Calculated properties

Compound; Symmetry; Case; experimental value; Functional; Volume [Å^3/atom]
monoclinic Rb2CuAuBr6; C2/m, #12; -; -; HSEsol; 32
Ac2MgZrO6; P21/m; -; -; r²SCAN; 14
CsCl-type IrAl; -; -; -; GGA-PBE; 14
orthorhombic ZrO2; Pnma, #62; -; ZrO2 (P21/c): volume 11.74 Å³/atom (diffraction); GGA-PBE; 12
rhombohedral ScInN2; R-3m, #166; -; -; GGA-PBE; 12
orthorhombic KLiO; Cmce, #64; -; -; optB86b-vdW; 15
cubic PbSn2; Fm-3m, #225; -; -; GGA-PBE; 35
triclinic LiFeCrVO7; P1, #1; -; -; r²SCAN+U; 12
MgGeAs2; I-42d; -; -; GGA-PBE; 26
Rb3(CO3)F; R3m; -; Rb3(CO3)F (R-3c): volume 18.92 Å³/atom (diffraction); r²SCAN+rVV10; 18
monoclinic K3Be2F7; P21/c, #14; -; -; r²SCAN+rVV10; 16
tetragonal MnAs2O4; P42/mbc, #135; -; -; r²SCAN+U; 15
LuRh2Sb; Fm-3m; -; -; r²SCAN; 17
cubic Ba3CaBr8; P-43m, #215; -; -; r²SCAN+rVV10; 36
monoclinic Li2TmCuO4; C2/m, #12; -; -; r²SCAN; 10
monoclinic Sn2S3Te; C2, #5; -; -; PET-OMAD-S (machine-learned potential); 30
monoclinic Li2Cu2ZrS4; C2/m, #12; -; -; r²SCAN; 17
Ta3Mo3B2P; P-62m; no spin; -; r²SCAN; 14
trigonal Na3NiGaSi; P-3m1, #164; -; -; r²SCAN+rVV10; 26
AgI3; R-3m; -; -; r²SCAN+rVV10; 38
Sr2AlSbO6; P4/mmm; -; -; r²SCAN; 12
rhombohedral NaCoCrF6; R3, #146; -; -; GGA-PBE; 13
rhombohedral KTlBr2; R-3m, #166; -; -; r²SCAN+rVV10; 36
hexagonal Sc2NiAs2; P63mc, #186; -; -; r²SCAN; 18